PBEsol+DMFT gives PbSn$_3$Co$_2$ in Fmm2 an electronic specific-heat coefficient γ of 11.004 mJ/(mol K²).

PBEsol+DMFT gives ordered Zr$_{0.5}$Ti$_{0.5}$Co in P4$_2$/mmc an electronic specific-heat coefficient γ of 10.538 mJ/(mol K²).

PBEsol+DMFT predicts that PbSn$_3$Mo$_{12}$ in Fm$\bar{3}$ has an electronic specific-heat coefficient γ of 21.78 mJ/(mol K²).

PBEsol+DMFT gives In$_2$CdNi$_9$ in P$\bar{3}$m1 an electronic specific-heat coefficient γ of 103.51 mJ/(mol K²).

PBEsol+DMFT predicts that Mo$_5$Nb in C2/m has an electronic specific-heat coefficient γ of 8.556 mJ/(mol K²).

PBEsol+DMFT predicts that Pt$_5$Co in P4/mmm has an electronic specific-heat coefficient γ of 64.68 mJ/(mol K²).

PBEsol+DMFT predicts that TiZrHfN$_3$ in P$\bar{3}$m1 has an electronic specific-heat coefficient γ of 5.274 mJ/(mol K²).

PBEsol+DMFT gives CuBaSO in Pmmm (uniaxial [001] strain of +1.5%) an electronic specific-heat coefficient γ of 4.632 mJ/(mol K²).

PBEsol+DMFT gives Co4Ga3Ge in P4/mmm (+0.5% uniaxial strain along [110]) an electronic specific-heat coefficient γ of 33.072 mJ/(mol K²).

PBEsol+DMFT gives the (110) surface of Ni$_3$Co$_4$Ru in Pmm2 (4.1 Å thick film) an electronic specific-heat coefficient γ of 173.52 mJ/(mol K²).

PBEsol+DMFT predicts that ReB2-type ruthenium diboride (RuB2) has an electronic specific-heat coefficient γ of 2.472 mJ/(mol K²). Experiment gives RuB2 (Pmmn) a Sommerfeld coefficient of 1.65 mJ/(mol K²) (from 0.085 to 3 K, from the heat capacity, on a polycrystal).

PBEsol+DMFT predicts that PdTeI in P4$_2$/mmc has an electronic specific-heat coefficient γ of 1.926 mJ/(mol K²).